Ba2CoIr3O12 (C2/m, No. 12)
functional: r2SCAN+U
Ba 5p PDOS per atom integrated over occupied states: 5.9
DOS-weighted average of E − E_F over occupied Ba 5p states: -12.28 eV
Co 3d PDOS per atom integrated over occupied states: 6.9
DOS-weighted average of E − E_F over occupied Co 3d states: -3.76 eV
Ir 5d PDOS per atom integrated over occupied states: 6.2
DOS-weighted average of E − E_F over occupied Ir 5d states: -4.51 eV

SrRhAl5 (P4/mmm, No. 123)
functional: DFT (r2SCAN)
average net Bader charge per Sr atom: 1.06 e
average net Bader charge per Rh atom: -4.17 e
average net Bader charge per Al atom: 0.62 e

RuCu3Al6 (P3m1, No. 156)
functional: DFT-PBEsol
cell volume per atom: 14.8 A^3/atom

NiF2 (nickel difluoride) (Pbcn, No. 60)
functional: r2SCAN+rVV10
magnetization M: 0.00 Bohr magnetons per atom

Fe3Co3Si2 (R3m, No. 160)
functional: r2SCAN with spin–orbit coupling
spin magnetization μ₀M: 1.48 T
experimental value: Fe1.5Co1.5Si (alloy, Fm-3m): saturation moment per atom = 1.405 μB (1.8 K, SQUID magnetometry)

BaZnBe2(BO3)2F2 (P-3, No. 147)
functional: DFT (r2SCAN)
c_v at 298 K: 0.585 J g⁻¹ K⁻¹

NaV2O6H (C2/c, No. 15)
functional: r2SCAN with spin–orbit coupling
VB spin splitting: 0.00 meV
coefficient α of the SOC-induced valence-band spin splitting: 0.00 eV Å
spin-orbit-induced spin splitting in the conduction band: 0.00 meV
spin-splitting coefficient α_CB: 0.00 eV Å

WO2F (C2/c, No. 15), evaluated at temperature T = 600 K
functional: r2SCAN+U
κ_ph: 5.6 W/(m K)
lattice contribution to thermal conductivity in the isotopically pure limit: 5.6 W/(m K)
phonon thermal conductivity for a grain size of 100 nm: 5.3 W/(m K)
lattice thermal diffusivity α_L: 2.2 mm²/s
isochoric heat capacity Cv: 2.59 MJ/(m³ K)
heat-capacity-weighted anharmonic phonon linewidth as a percentage of frequency: 5.4

La3YS4 (C2/m)
functional: DFT (r2SCAN)
La-5d N(E_F) per eV per La atom: 0.81
La-4f N(E_F) per eV per La atom: 0.20
Y-4d N(E_F) per eV per Y atom: 0.67
S-3p N(E_F) per eV per S atom: 0.064

TaVO5 (Pmc21, No. 26), +4.5% biaxial strain parallel to (001), zero out-of-plane strain
functional: DFT-PBEsol
theoretical E_g (direct): 1.651 eV

CoHf6Cl15 (Im-3m, No. 229)
functional: DFT (r2SCAN)
cell volume per atom: 23.9 A^3/atom

KGdP2O7·2H2O (P21/c, No. 14)
functional: DFT (r2SCAN)
effective density of states for holes at T = 300 K: 9.3e+20 per cm³
VB1–VB2 splitting in the spin channel of the VBM: 0.00 eV
separation of the valence-band edges of the two spin channels: 0.04 eV